First-principles data

Ag₃Pd₁₂Ti (space group P4/mmm, tetragonal) by r2SCAN → energy above hull 30 meV/atom, cohesive energy 4.10 eV/atom, states at Fermi level 0.98 per eV per atom, unenhanced Sommerfeld coefficient 37.0 mJ/(mol K²), density 11.2 g/cm³
Al₃In₄AgBa₂ (space group P4̄m2, tetragonal) by r2SCAN → energy above hull 35 meV/atom, cohesive energy 3.11 eV/atom, states at Fermi level 0.33 per eV per atom, unenhanced Sommerfeld coefficient 7.9 mJ/(mol K²), density 5.75 g/cm³
pyroxene MnCaGe₂O₆ by r²SCAN+U → vibrational entropy (50 K) 10 J/(mol K), vibrational entropy (100 K) 46 J/(mol K), vibrational entropy (200 K) 126 J/(mol K), vibrational entropy (298 K) 194 J/(mol K), vibrational entropy (600 K) 342 J/(mol K), vibrational entropy (1000 K) 463 J/(mol K)
CuSeS (space group Pmn2₁, orthorhombic) by r2SCAN → energy above hull 49 meV/atom, cohesive energy 3.27 eV/atom, states at Fermi level 0.45 per eV per atom, unenhanced Sommerfeld coefficient 3.21 mJ/(mol K²), density 5.39 g/cm³
GaCo₃ (space group Pm3̄m, cubic), +2% biaxial strain in the (001) plane by PBEsol+DMFT → electronic heat capacity coefficient γ 50.84 mJ/(mol K²)
orthorhombic CuGeO₃ (space group Pmma, orthorhombic) by harmonic phonons (r²SCAN+U+rVV10, with PBEsol+U's Born charges) → vibrational entropy at 298 K by r2SCAN+U 96.5 J/(mol K), harmonic heat capacity at 298 K by r2SCAN+U 90.5 J/(mol K), lowest phonon among the waves that double the cell (negative if imaginary) by r2SCAN+U 40 cm⁻¹, ratio of the lowest phonon gap's upper edge to its lower (1 if there is no gap) by r2SCAN+U 1.12, highest phonon at Γ without the LO shift by r2SCAN+U 865 cm⁻¹, most imaginary phonon (negative, or 0 if there is none) by r2SCAN+U 0 cm⁻¹; vs experiment: highest zone-centre phonon 880 cm⁻¹ (orthorhombic, powder, 300 K, FT-Raman spectroscopy)
AlAgSiO₄ (space group I4̄, tetragonal) by r2SCAN → isochoric heat capacity (50 K) 26.6 J/(mol K), isochoric heat capacity (100 K) 53.9 J/(mol K), isochoric heat capacity (200 K) 92.4 J/(mol K), isochoric heat capacity (298 K) 118.3 J/(mol K), isochoric heat capacity (600 K) 153.3 J/(mol K), isochoric heat capacity (1000 K) 165.9 J/(mol K)
Mg₂Si₂AsP₃ (space group C2, monoclinic) by r2SCAN → isochoric heat capacity (50 K) 29.6 J/(mol K), isochoric heat capacity (100 K) 77.6 J/(mol K), isochoric heat capacity (200 K) 141.6 J/(mol K), isochoric heat capacity (298 K) 168.0 J/(mol K), isochoric heat capacity (600 K) 191.2 J/(mol K), isochoric heat capacity (1000 K) 196.0 J/(mol K)
InAu₂Ni₂ (space group Imma, orthorhombic) by r2SCAN → energy above hull 61 meV/atom, cohesive energy 3.76 eV/atom, states at Fermi level 0.48 per eV per atom, unenhanced Sommerfeld coefficient 5.60 mJ/(mol K²), density 13.25 g/cm³, formation energy with spin-orbit coupling -0.065 eV/atom
Y2RuCo, (110) film, about 7 Å thick by PBEsol+DMFT → electronic heat capacity coefficient γ 32.540 mJ/(mol K²)
RhFeSr₃O₇ (space group I4mm, tetragonal) by r²SCAN+U → energy above hull 21 meV/atom, states at Fermi level 0.21 per eV per atom, unenhanced Sommerfeld coefficient 6.0 mJ/(mol K²), density 5.75 g/cm³
GaFeCu₂ (space group P4/mmm, tetragonal) by r2SCAN → energy above hull 89 meV/atom, cohesive energy 3.85 eV/atom, states at Fermi level 0.50 per eV per atom, unenhanced Sommerfeld coefficient 4.72 mJ/(mol K²), density 8.61 g/cm³